First-principles data

| crystal | symmetry | system | functional | remark | result | observed |
|---|---|---|---|---|---|---|
| Pt2Cu | P-3m1 | on the lattice of Al2Cu | rVV10 | - | density of states N(E) averaged over approximately E$_F$ ± 0.2 eV 1.268 states/eV per atom; mean Fermi velocity ⟨v$_F$⟩ 3.655 10⁵ m/s | - |
| Nb | Im$\bar{3}$m | 3 GPa | r²SCAN | - | density of states N(E) averaged over approximately E$_F$ ± 0.2 eV 1.431 states/eV per atom; mean Fermi velocity ⟨v$_F$⟩ 5.945 10⁵ m/s; directionally averaged bare plasma frequency 9.412 eV; direction-averaged ρλ 3.914 10⁻¹⁶ Ω m² | Nb (Im-3m) at ambient pressure: plasma energy 7.91 eV (from infrared Drude fit, optical), product of resistivity and mean free path 3.7 10⁻¹⁶ Ω m² (the empirical constant of Goodman and Kuhn) |
| rhombohedral Sb | R$\bar{3}$m | - | PBE+SOC | doubtful | density of states N(E) averaged over approximately E$_F$ ± 0.2 eV 0.082 states/eV per atom | - |
| Ti$_3$CN$_2$ | P$\bar{3}$m1 | using the Hf$_3$CN$_2$ cell parameters | PBEsol+SOC | - | density of states N(E) averaged over approximately E$_F$ ± 0.2 eV 0.496 states/eV per atom | - |
| In | - | (10$\bar{1}$1)-oriented film, thickness ≈ 12 Å, Sb substituted for the outermost In | GGA-PBE | - | density of states N(E) averaged over approximately E$_F$ ± 0.2 eV 0.481 states/eV per atom | - |
| CoFe | Cmmm | - | RPBE | - | density of states N(E) averaged over approximately E$_F$ ± 0.2 eV 0.785 states/eV per atom; mean Fermi velocity ⟨v$_F$⟩ 3.974 10⁵ m/s; spin polarization ratio near the Fermi energy -63.26 %; maximum local spin moment 2.678 μ_B | CoFe (Pm-3m): ordered moment 2.9 μB (for Fe, ordered alloy, neutron diffraction and magnetometer) |
| silver subfluoride (Ag$_2$F) | - | uniaxial [1$\bar{1}$00] strain of +1% | PBE+D3(BJ) | - | density of states N(E) averaged over approximately E$_F$ ± 0.2 eV 0.121 states/eV per atom | - |
| Li | Im$\bar{3}$m | 1 GPa | GGA-PBEsol | - | density of states N(E) averaged over approximately E$_F$ ± 0.2 eV 0.474 states/eV per atom; mean Fermi velocity ⟨v$_F$⟩ 8.276 10⁵ m/s; arithmetic mean of the Voigt and Reuss shear moduli 4.22 GPa; Young's modulus E in the Hill approximation 11.70 GPa; C11 17.66 GPa; C12 16.43 GPa | Li (A2, Im-3m) at ambient pressure: C11 13.1 GPa (single crystal, 298 K, adiabatic); Li (Im-3m) at ambient pressure: shear modulus 4 GPa (298 K, Hill average of elastic constants measured by nanoindentation); Li (bcc, Im-3m) at ambient pressure: C12 11.3 GPa (single crystal, 195 K, adiabatic); Li (β (bcc, A2), Im-3m) at ambient pressure: Young's modulus 11.4 GPa |
| nickeline (NiAs) | P6$_3$/mmc | - | GGA-PBEsol | - | density of states N(E) averaged over approximately E$_F$ ± 0.2 eV 0.567 states/eV per atom; directionally averaged bare plasma frequency 6.496 eV; basal-plane Drude plasma energy ħω_p 6.446 eV; ω$_p$ ∥ c 6.595 eV; direction-averaged ρλ 8.163 10⁻¹⁶ Ω m²; in-plane ρλ product 8.408 10⁻¹⁶ Ω m² | - |
| TiNbCu2 | Pmmm | - | r²SCAN | - | density of states N(E) averaged over approximately E$_F$ ± 0.2 eV 0.897 states/eV per atom; mean Fermi velocity ⟨v$_F$⟩ 3.915 10⁵ m/s; arithmetic mean of the Voigt and Reuss shear moduli 45.39 GPa; Young's modulus E in the Hill approximation 124.0 GPa; directionally averaged bare plasma frequency 5.970 eV; direction-averaged ρλ 6.992 10⁻¹⁶ Ω m² | - |
| Al$_2$PCl | P$\bar{6}$m2 | - | rev-vdW-DF2 | - | density of states N(E) averaged over approximately E$_F$ ± 0.2 eV 0.285 states/eV per atom | - |
| rock-salt SnAs | Fm-3m | - | r²SCAN | - | density of states N(E) averaged over approximately E$_F$ ± 0.2 eV 0.307 states/eV per atom; mean Fermi velocity ⟨v$_F$⟩ 15.12 10⁵ m/s | - |